First-principles data

Q: What does r²SCAN give for calcium magnesium orthosilicate olivine?
A: The mean force-constant self-term for Ca is 152 N/m, the mean force-constant self-term for Mg is 163 N/m, the mean force-constant self-term for Si is 746 N/m and the mean force-constant self-term for O is 280 N/m.

Task: estimate the r²SCAN result for Co2HfGe (space group Pnma).
Answer: mass density 10.88 g/cm3, formation energy ΔEcp relative to the most competing phases 141 meV atom⁻¹, cohesive energy 5.26 eV per atom and total DOS at the Fermi energy 0.34 per eV per atom

Task: estimate the r2SCAN+rVV10 result for KGe3As3 (space group Pnma).
Answer: rigidity modulus 16.6 GPa, Young's modulus of elasticity 39.2 GPa, Poisson's ratio (μ) 0.18, mass density 4.51 g/cm3, bulk modulus (K) 15.3 GPa and AU 3.5

Task: estimate the LDA against the same mixture relaxed again result for Mg2VO4 (space group Cm) (compare: mixture).
Answer: E(compound) − E(competing-phase mixture) in DFT-LDA 87 meV atom⁻¹

Task: estimate the PET-OMAD-S (machine-learned potential) result for GaAl2P2As (space group I-4m2).
Answer: elastic constant C44 52.34 GPa, VRH Poisson's ratio 0.274, empirically estimated Vickers hardness 6.104 GPa, polycrystalline longitudinal sound velocity 6.173 km/s, vt (polycrystal) 3.442 km/s and Debye characteristic temperature from elastic data 412.7 K

Q: What does r²SCAN give for alpha-gallium oxide?
A: The mass density is 6.46 g/cm3 and the cohesive energy is 4.91 eV per atom.
In experiments on Ga2O3 (R-3c), the density is 6.4 g/cm³ (α). In experiments on Ga2O3 (C2/m), the cohesive energy is 4.94 eV per atom (heats of formation).

Q: What does r²SCAN give for Ti2CS MAX phase?
A: The modulus of elasticity in shear (isotropic) is 141 GPa, the effective isotropic Young modulus Y is 338 GPa, the isotropic Poisson ratio ν is 0.201, the elastic constant C11 is 352 GPa, the elastic constant C12 is 102 GPa and the elastic constant C13 is 104 GPa.
Experimentally, it has a shear modulus of 129 GPa (polycrystal, sound velocity), a Young's modulus of 290 GPa (211 MAX phase) and a Poisson's ratio of 0.16 (211 MAX phase).

Q: What does GGA-PBEsol give for Pb2Sn2AsSb3 (space group C2/m)?
A: The volume is 28.1 Å³ per atom.

Task: estimate the HSE06 + SOC result for Ge2Sb2Se5 (space group P-3m1).
Answer: S (undoped, τ ∝ 1/DOS, 300 K) 30 uV/K, S (undoped, τ ∝ 1/DOS, 600 K) 13 uV/K and S (undoped, τ ∝ 1/DOS, 900 K) 15 uV/K

Task: estimate the r²SCAN result for BaYFeO4 (space group Pnma).
Answer: T_MFA 726 K, Curie-Weiss temperature θCW -770 K and energy span of the magnon dispersion 80 meV

Task: estimate the r²SCAN result for Y8CSe3S4 (space group R-3m).
Answer: occupied S 3p band center relative to the Fermi level -5.30 eV

Task: estimate the r²SCAN result for La6CoRh2Au (space group R3) (remark: metallic, and in good metals electrons carry most of the heat).
Answer: Pugh ratio (K/G) 2.88, vl 2.53 km/s, transverse sound velocity 1.23 km/s, Debye sound velocity vD 1.39 km/s, Debye characteristic temperature 133 K and κL,min 0.29 W/m·K

Task: estimate the mBEEF result for TaCoNi (space group Imma) (remark: doubtful: the cell and its end members may not have kept one structure).
Answer: enthalpy of mixing ΔH_mix from the Fd-3m end members TaCo2 and TaNi2 -3.188 meV atom⁻¹

Q: What does r²SCAN give for ordered Mg1.5Zn1.5Au (space group Cmcm)?
A: The volume is 17.4 Å³ per atom.

Q: What does r²SCAN give for YMn4C3 (space group Pm)?
A: The theoretical bandgap energy is 0.00 eV.

Q: What does r²SCAN give for BPO3 (space group R3)?
A: The volume is 10.8 Å³ per atom.

Task: estimate the r²SCAN result for the (110) face of B2SeS2 (space group I41md) (top layer BS, then Se, from the bulk band edges).
Answer: surface IP 5.66 eV

Q: What does r²SCAN give for ordered Al0.5Ga1.5S3 (space group P1)?
A: The lowest zone-centre optic mode frequency (negative when imaginary) is 78.91 1/cm.

Task: estimate the HSE result for columbite-type magnesium niobate.
Answer: theoretical Eg (direct) 5.30 eV, mass density 5.00 g/cm3 and formation energy ΔEcp relative to the most competing phases -43 meV atom⁻¹
Experimentally, MgNb2O6 (Pbcn) has an optical gap of 4.2 eV (single crystal, 15 K, optical absorption edge) and a density of 5.04 g/cm³ (columbite).

Q: What does r²SCAN give for terbium niobate (space group I41/amd)?
A: The absolute ratio of negative- to positive-Grüneisen mode contributions to thermal expansion at room temperature, calculated with r²SCAN is 38 %, the r2SCAN full-QHA average linear CTE at room temperature is 3.4 ppm/°C, the largest principal value of the r²SCAN thermal expansion tensor at room temperature is 11.4 ppm/°C, the min. directional CLTE (r2SCAN, 300 K) is -0.9 ppm/°C, the thermal expansion coefficient along the axis of lowest expansion at room temperature calculated with r2SCAN is -0.9 ppm/°C and the spread in linear thermal expansivity among the three axes at room temperature calculated with r2SCAN is 12.3 ppm/°C.

Q: What does r²SCAN give for SrCaAl2Si2N6 (space group P1)?
A: The mass density is 3.71 g/cm3, the formation energy ΔEcp relative to the most competing phases is 12 meV atom⁻¹ and the cohesive energy is 5.58 eV per atom.

Q: What does HSE give for the (10-11) face of RbGdS2 (space group R-3m) (top layer half a layer of Rb, then S, from the bulk band edges)?
A: The surface IP is 4.89 eV.

Task: estimate the r2SCAN+rVV10 shifted to the HSE06 gap result for Pt3TeS8 (space group R-3m).
Answer: theoretical onset–gap separation (E_onset − E_gap) 0.06 eV, direct absorption edge (α = 10 μm⁻¹) 0.94 eV, direct absorption coefficient at 589 nm 9.5 per μm and ideal solar cell efficiency η (thickness L = 0.5 μm, direct absorption) 21.8 %

Task: estimate the optPBE-vdW result for ordered ZnS0.5Te0.5 (space group R3m).
Answer: volume 25.0 Å³ per atom

Task: estimate the HSE result for Fe4OF6 (space group P42/nmc).
Answer: theoretical bandgap energy 3.11 eV

Q: What does r2SCAN+U give for a chemically disordered alloy of Ca(V0.75Cr0.25)2O4 (space group P21/c)?
A: The mean magnitude of ms(Cr) inside atomic spheres is 2.42 μB and the mean magnitude of ms(V) inside atomic spheres is 1.49 μB.

Q: What does r2SCAN+rVV10 give for TlSn5Br12 (space group C2/m)?
A: The theoretical band gap with SOC is 0.00 eV.

Q: What does r²SCAN give for InNb4S8 (space group P63/mmc)?
A: The R(450 nm) is 37 %, the R(550 nm) is 34 %, the R(633 nm) is 33 % and the R(650 nm) is 33 %.

Q: What does TM give for Sc2Zr6SO (space group Fm-3m) (remark: doubtful: it includes the strain energy of another functional's geometry)?
A: The formation enthalpy is -0.93 eV per atom.

Q: What does GGA-PBEsol give for BaMgTe2 (space group R-3m)?
A: The harmonic mean of the directional hole effective masses is 0.283 mₑ, the GH is 18.16 GPa, the aggregate Young's modulus Y (VRH) is 47.27 GPa, the elastic constant C11 is 58.93 GPa and the elastic constant C12 is 28.66 GPa.

Task: estimate the r²SCAN result for Y2Ru2Zn15 (space group R-3m).
Answer: real permittivity ε′ at 633 nm -8.5 and imaginary dielectric function ε2(633 nm) 25

Task: estimate the r²SCAN result for Al5As3Se3 (space group Pmm2) (at 1 GPa) (remark: doubtful).
Answer: electron band mass 0.34 mₑ